First-principles data

We ran r²SCAN+U on CoV2O6 in Amm2 and found that its net magnetic moment is 0.00 μB/atom. When CoV2O6 (P-1) is measured, the saturation moment per atom is 0.3556 μB (single crystal, in a saturating field, magnetisation). We ran r²SCAN on Co5W in Cmmm and found that its net magnetic moment is 1.00 μB/atom. When Al4HgP4Se in R3m is calculated with r²SCAN+rVV10, the net magnetic moment is 0.00 μB/atom. When CuF4Ge in C2/c (in the MnGeF4 lattice) is calculated with r²SCAN, the net magnetic moment is 0.17 μB/atom. When LiEuYS3 in C2/m is calculated with r²SCAN, the net magnetic moment is 0.00 μB/atom. When Nb5V in C2/m is calculated with r²SCAN, the net magnetic moment is 0.00 μB/atom. We ran r²SCAN on CoFeSi in Pnma and found that its net magnetic moment is 0.94 μB/atom. We ran r²SCAN on CdCoTb4 in F-43m (remark: 4f moments left out) and found that its net magnetic moment is 0.00 μB/atom.